tetragonal Ru2Be2Al (space group P4/mbm) | r2SCAN | modulus of rigidity 151 GPa | E 367 GPa
BSi2P (space group I-42d), at 8 GPa | HSE06 | lattice parameter along the a axis 4.866 Å | cell parameter along the c axis 9.663 Å | mass per unit volume 2.843 g cm⁻³ | mean nearest-neighbor separation 2.041 Å | minimum distance from B to its nearest neighbors 1.971 Å | largest B–ligand distance in the first coordination shell 1.971 Å
alpha-Al2O3, Ca-F pair (CaAl–FO) | HSE06 | Eb (Ca(Al)^{•} + F(O)^{•} ⇌ (Ca(Al)-F(O))^{••}, energy released on pairing) 0.24 eV | Eb (Ca(Al)^{×} + F(O)^{•} ⇌ (Ca(Al)-F(O))^{•}, energy released on pairing) 0.59 eV | Eb (Ca(Al)′ + F(O)^{•} ⇌ (Ca(Al)-F(O))^{×}, energy released on pairing) 0.90 eV | Eb (Ca(Al)′ + F(O)′ ⇌ (Ca(Al)-F(O))′′, energy released on pairing) 0.64 eV
Cs2NaLiSe2 (space group Ibam) | r²SCAN+rVV10 | mean atoms-in-molecules (AIM) charge on Cs 0.73 e | mean atoms-in-molecules (AIM) charge on Na 0.82 e | mean atoms-in-molecules (AIM) charge on Li 0.88 e | mean atoms-in-molecules (AIM) charge on Se -1.58 e
orthorhombic FrCuPaS3 (space group Cmcm) | r²SCAN+rVV10 | energy offset ΔE to the next same-spin valence band 0.00 eV
monoclinic CsGdMo2O8 (space group P2/c) | r2SCAN | ΔE_hull 0.0 meV per atom | E_coh 5.85 eV/atom | mass per unit volume 5.12 g cm⁻³
monoclinic Rb2Rh(CO3)2 (space group C2/m) | r²SCAN shifted to the HSE06 gap | theoretical absorption edge offset above Eg 0.02 eV | energy at which direct absorption first reaches 10 per micrometre 2.95 eV | direct absorption coefficient at 589 nm 0.00 per μm | maximum theoretical PV efficiency for a 0.5-micrometer-thick absorber (direct absorption only) 6.0 %
Ca3AuN (space group Pm-3m), compare: mixture | RPBE | GGA-RPBE atomic volume 23.56 Å^3/atom | E_form (GGA-RPBE) -0.675 eV/atom; vs measured: volume = 22.42 Å³/atom (diffraction)